Simulation summary

At the DFT (r2SCAN) level, AlAuZr2 [#47] shows a plasma frequency of 5.16 eV, a rms Fermi velocity of 5.37 ×10⁵ m/s, a resistivity times mean free path of 10.5 ×10⁻¹⁶ Ω m², a lowest plasma frequency of 3.49 eV, a highest plasma frequency of 6.78 eV and a resistivity times mean free path along best axis of 6.31 ×10⁻¹⁶ Ω m².
At the DFT (r2SCAN) level, LaPdPt2 [#166] shows an electrons per atom (filled shells, Pt 5d) of 9.0 and a band centre from the Fermi level (filled shells, Pt 5d) of -3.33 eV.
According to r2SCAN+rVV10, In2(SO4)3·5H2O [#2] has an energy above hull of 0.0 meV/atom, a cohesive energy of 4.09 eV/atom and a density of 3.00 g/cm³.
According to r2SCAN with HSE06 band edges, a Cd_Al center in AgAlCd2O4 [#121] has a unpaired electrons (charge 0) of 1 and a unpaired electrons (charge -1) of 0.00.
According to r2SCAN+rVV10, PdSe2 [Cmce] has a reflectance (450 nm) of 62 %, a reflectance (550 nm) of 58 %, a reflectance (633 nm) of 59 % and a reflectance (650 nm) of 59 %.
According to DFT (r2SCAN), GeSiTi2 [#38] has an electron phonon coupling lambda of 0.15, a three lowest branches share of lambda of 32 %, a superconducting temperature of 0.00 K, a superconducting temperature anisotropic of 0.00 K, a Sommerfeld coefficient with phonon enhancement of 3.1 mJ/(K² mol of formula units) and a states of both spins at Fermi level of 0.28 per eV per atom.
According to DFT (r2SCAN), FrPO2N2H4 [P43212] has an energy above hull of 0.0 meV/atom, a density of 4.16 g/cm³ and a formation energy with spin-orbit coupling of -1.135 eV/atom.
At the r2SCAN+U level, GaNiO4Zn [#15] shows an elastic constant (C46) of -2.1 GPa.
According to DFT (r2SCAN), SbZn2Zr [#119] has a density of states within about 0.2 eV of the Fermi level of 0.343 states/eV per atom and a mean Fermi velocity of 5.610 10⁵ m/s.
At the DFT (PBEsol) level, ordered MnFe2Sn0.5Si0.5 [#123] (1/1 superlattice) shows a formation energy of -0.2 eV per atom.
At the hybrid DFT (HSE06) level, a Te_i center in BeHg2Te3 [#36] shows a transition level above valence band (+2/+1) of 0.07 eV, a transition level below conduction band (+2/+1) of 1.15 eV, a transition level above valence band (+1/0) of 0.18 eV and a transition level below conduction band (+1/0) of 1.04 eV.
According to hybrid DFT (HSE06), CuHS [#4] has a theoretical band gap of 2.8 eV.
According to hybrid DFT (HSE06), C15H12N2O4S [#2] has a theoretical band gap of 2.4 eV.
At the DFT (r2SCAN) level, Cr2O7Zn [#4] shows an electrons per atom (filled shells, Zn 3d) of 9.9, a band centre from the valence band top (filled shells, Zn 3d) of -4.15 eV, an electrons per atom (filled shells, Cr 3d) of 3.9, a band centre from the valence band top (filled shells, Cr 3d) of -3.54 eV, an electrons per atom (filled shells, O 2p) of 4.7 and a band centre from the valence band top (filled shells, O 2p) of -2.14 eV.
According to DFT (r2SCAN), B5Er3O12 [#53] has an electron density of states mass of 1.4 m_e, an effective density of conduction states at 300 K of 4.3e+19 per cm³, a distance to the next conduction band of 0.06 eV, a hole mass of 5.3 m_e, a hole density of states mass of 7.3 m_e and an effective density of valence states at 300 K of 4.9e+20 per cm³.
According to DFT (r2SCAN), BiIn3Pd12 [#123] (remark: metallic, and in good metals electrons carry most of the heat) has a bulk over shear modulus of 3.79, a longitudinal sound speed of 4.25 km/s, a transverse sound speed of 1.88 km/s, a mean sound speed of 2.12 km/s, a Debye temperature of 249 K and a minimum lattice thermal conductivity of 0.69 W/(m K).
Experimentally, BaSn2Zn2 (P4/nmm) has a density of 6.63 g/cm³ (CaBe2Ge2 type, measured density). According to DFT (r2SCAN), BaSn2Zn2 [#129] has a density of 6.56 g/cm³.
According to hybrid DFT (HSE06), the (100) surface of BiInS3 [P21/m] (ending in S over InS, from the bulk band edges) has a surface electron affinity of 4.5 eV.
According to r2SCAN+rVV10, TiN (100) grown on YGa2 (0001) has a work of separation of 1.83 J/m², a shortest distance across of 2.39 Å and a contact potential of -0.943 eV.
At the r2SCAN+rVV10 level, silicon zirconium lanthanum oxynitride glass (Zr/(Si+Zr+La) = 0.19, La/(Si+Zr+La) = 0.15, N/(N+O) = 0.35) (remark: a learned potential made the glass) shows a density of 3.97 g/cm³.
At the DFT (r2SCAN) level, the (N_i–O_N) defect complex in wurtzite AlN (remark: O_N–N_i(+3) is lower with its parts further apart; the host may rearrange around O_N–N_i(+3)) shows a binding energy (positive if they attract) (O_N(+1) + N_i(+2) → O_N–N_i(+3)) of -1.77 eV.
According to hybrid DFT (HSE06), a V_Te center in O2TeY2 [#139] (remark: further charges may be stable) has a transition level above valence band (+2/+1) of 1.46 eV, a transition level below conduction band (+2/+1) of 0.19 eV, a transition level above valence band (+1/0) of 1.60 eV and a transition level below conduction band (+1/0) of 0.05 eV.
At the DFT (r2SCAN) level, Mn5N4O [#71] shows a bulk modulus of 179 GPa.
According to DFT (r2SCAN), pyrite-type SiP2 [Pa-3] has a mean Bader charge (Si) of 1.84 e and a mean Bader charge (P) of -0.92 e.
At the r2SCAN with HSE06 band edges level, a La_Sr center in GaO5SrTa [#15] (remark: further charges may be stable) shows a transition level above valence band (+1/0) of 4.80 eV and a transition level below conduction band (+1/0) of 0.42 eV.
At the r2SCAN+rVV10 level, Pnma LaRhO3(001) on P31c Ge3N4(10-10) shows a work of separation of 1.92 J/m², a shortest distance across of 1.81 Å and an interface dipole of -2.09 eV.
According to DFT (r2SCAN), LuZn12 [#139] has a bulk modulus of 97 GPa.
According to r2SCAN with HSE06 band edges, a F_O center in MgO5Se2 [#60] (8d (0.19, 0.21, 0.16), at the defect's most favourable chemical potentials) has a formation energy with Fermi level at valence band top (charge +1) of -0.63 eV, a formation energy with Fermi level at valence band top (charge 0) of 1.51 eV and a formation energy with Fermi level at valence band top (charge -1) of 4.20 eV.
At the PBEsol+DMFT level, ordered Mo0.5W1.5CoNi4Cu [#139] shows a largest lasting moment of a d shell in the paramagnet of 0.549 μB, a largest instantaneous moment of a d shell of 1.858 μB and a mass enhancement of the quasiparticles of 1.262.
According to r2SCAN shifted to the HSE06 gap, CaTi4O9 [P4/n] has an onset of direct absorption at 1 per μm of 4.37 eV, a theoretical onset above band gap of 0.01 eV, an onset of direct absorption at 10 per μm of 5.64 eV, a direct absorption at 589 nm of 0.00 per μm and an efficiency of an ideal solar cell 0.5 μm thick by direct absorption of 0.0 %.
In the lab, RbAl3P6O20 (C2221) shows a volume of 12.64 Å³/atom (diffraction). According to DFT (r2SCAN), RbAl3P6O20 [C2221] has a volume of 13 Å³ per atom.
At the DFT (r2SCAN) level, Al2SiO4F2 [Pnma] shows a field gradient Vzz (F) of 10.3 ×10²¹ V/m² and a field gradient's asymmetry (F) of 0.13.